Simulation summary

compound & space group & system & functional & remark & result & experiment \\
\hline
β-PbO & Pbcm & - & DD-RSH-CAM & - & computed VBM–CBM gap 3.23 eV & band gap 2.7 eV (at an unstated temperature) \\
Ag$_5$Pd$_6$Mg & Cmmm & - & EAM (force field) & doubtful: it relaxed to a cell whose proportions differ from the given one's by over 8% & G$_{VRH}$ 35.82 GPa; E$_{Hill}$ 98.34 GPa; isotropic Poisson ratio (VRH) 0.373; speed of sound (longitudinal, polycrystalline) 4.122 km s⁻¹; transverse acoustic velocity v$_T$ in polycrystalline form 1.857 km s⁻¹; Debye temperature (elastic) 247.4 K & - \\
Ga$_4$CdP$_4$Se & R3m & - & DFT-r2SCAN & - & lowest Γ-point phonon frequency excluding acoustic modes (imaginary reported as negative) 37.35 1/cm; ε$_∞$ (isotropic average) 9.026; n$_{avg}$ (long-wavelength limit, mean over directions) 3.004 & - \\
Na2UO4 & P2/m & - & r2SCAN+rVV10 & - & formation enthalpy -2.79 eV atom⁻¹ & Na2UO4 (β): formation enthalpy -450.2 kcal/mol (298 K) \\
RhNa$_3$H$_4$ & Cmcm & - & DFT-r2SCAN & - & Rh 4d orbital occupancy per atom 8.7; Rh 4d-band center vs. VBM (occupied states) -1.22 eV; H 1s orbital occupancy per atom 1.3; H 1s-band center vs. VBM (occupied states) -3.56 eV & - \\
diamond cubic silicon & Fd$\bar{3}$m & complex of a substitutional Te dopant and a substitutional S dopant & DFT-HSE06 & shallow levels aren't counted & upper limit of the stable charge-state range 2 e; lowest stable charge state 0 e & - \\
Ir(001) on Zr-ended SrZrO3(101) (orthorhombic perovskite structure) & - & - & r2SCAN+rVV10 & this method failed a lab check: a work of adhesion's change between two substrates & ideal work of separation (W$_{sep}$) 1.94 J/m2; adhesion work (no more than twice the surface energy of the metal) 1.94 J/m2; contact angle 117 degrees & - \\
lanthanum oxyselenide (La$_2$O$_2$Se) & P$\bar{3}$m1 & 600 K & DFT-r2SCAN & - & κ$_{ph}$ ∥ a 5.0 W/m·K; lattice thermal conductivity κ$_l$ in the b direction 5.0 W/m·K; lattice thermal conductivity along [001] 4.1 W/m·K & - \\
FeLi$_2$P$_2$O$_7$ & C2/c & - & r2SCAN+U & - & ΔE$_{hull}$ 21 meV atom⁻¹; mass per unit volume 2.65 g/cm3 & - \\
ZnIrCoY$_2$ & Imm2 & - & DFT-r2SCAN & - & bulk modulus B 103 GPa & - \\
ZnPt$_3$Pd & P2$_1$/m & - & DFT-r2SCAN & - & average interband contribution to Im(ε) in the 800–2500 nm range 60 & - \\
PbAgPr & P6$_3$mc & conduction-band electrons & r2SCAN + spin-orbit coupling & The undoped crystal's own electrons and holes change the coefficient by 10 μV/K or more up to 10²¹ per cm³ at 300 K, up to 10²¹ at 600 K and up to 10²¹ at 900 K, and the second set's often at heavier doping and lower temperature too. Those values hang on the overlap, and on giving electrons and holes the same relaxation time. r2SCAN can close a real gap. In the DFT code and without spin-orbit coupling, HSE06 gives these bands no gap & S (600 K, doping 1e+18 cm⁻³) -33 μV K⁻¹; S (600 K, doping 1e+19 cm⁻³) -33 μV K⁻¹; S (600 K, doping 1e+20 cm⁻³) -37 μV K⁻¹; S (600 K, doping 1e+21 cm⁻³) -46 μV K⁻¹ & - \\
VNa$_2$Cl$_4$ & Cmmm & - & r2SCAN+U & - & ΔE$_{hull}$ 2 meV atom⁻¹; mass per unit volume 2.37 g/cm3 & - \\
zuktamrurite (iron diphosphide) & - & Ge replacing P, under the most favorable growth conditions for the defect & r2SCAN with HSE06 band edges & - & defect formation energy at the valence band maximum (q = -1) 1.99 eV & - \\
Tl$_2$BaS$_2$Se$_2$ & Cccm & - & DFT-r2SCAN & - & computed VBM–CBM gap 1.49 eV & - \\
Cu$_2$FrIBr$_2$ & P2$_1$/m & - & r2SCAN+rVV10 & - & ΔE$_{hull}$ 0.0 meV atom⁻¹; mass per unit volume 5.80 g/cm3; formation energy with SOC -0.860 eV atom⁻¹ & - \\
Li$_3$AlMo$_2$O$_{14}$As$_2$ & P$\bar{1}$ & - & Meep, on r2SCAN with the gap of HSE06 & - & flat-lens zone efficiency η under 532 nm illumination 27 % & - \\
SnMgCs$_2$S$_4$ & I$\bar{4}$2m & - & DFT-PBEsol & - & formation enthalpy -1.05 eV atom⁻¹ & - \\
GaInSc$_4$N$_6$ & P2/m & - & DFT-r2SCAN & doubtful & hole effective mass (harmonic mean over directions) 0.429 m_0 & - \\
TiTmO$_3$Cl & C2/m & - & DFT-r2SCAN & 4f levels left out & ΔE$_{hull}$ 0.0 meV atom⁻¹; mass per unit volume 5.75 g/cm3 & - \\
MoNbZrN$_3$ & P6$_3$22 & - & DFT-PBEsol & - & lowest Γ-point phonon frequency excluding acoustic modes (imaginary reported as negative) 147.4 1/cm; ρ$_{ab}$ (phonon-limited, 300 K) 39.11 μΩ-cm; phonon resistivity ρ$_{ph}$ parallel to c at T = 300 K 44.58 μΩ-cm; electron-phonon coupling constant λ 0.465; electron mean free path λ (300 K) 5.987 nm & - \\
RuMn$_3$Nb$_2$ & P6$_3$/mmc & - & DFT-r2SCAN & - & PDOS(E$_F$) of niobium 4d orbitals per eV per atom of Nb 1.04; PDOS(E$_F$) of manganese 3d orbitals per eV per atom of Mn 0.53; PDOS(E$_F$) of ruthenium 4d orbitals per eV per atom of Ru 0.50 & - \\
GaY$_4$S$_3$ & I4/mmm & - & DFT-r2SCAN & - & V$_{zz}$(Ga) -2.03 ×10²¹ V/m²; electric field gradient asymmetry η at the gallium nucleus 0.00; magnitude of e²qQ/h at the Ga site 8.39 MHz; highest ν$_{NQR}$(Ga) 4.20 MHz & - \\
rhombohedral Sb2Te3 & R-3m & - & SCAN & - & lattice parameter a 4.295 Å; c-axis length 31.827 Å & a = 4.267, c = 30.451 Å (Bi2Te3-type rhombohedral, 300 K, hexagonal setting, neutron powder diffraction) \\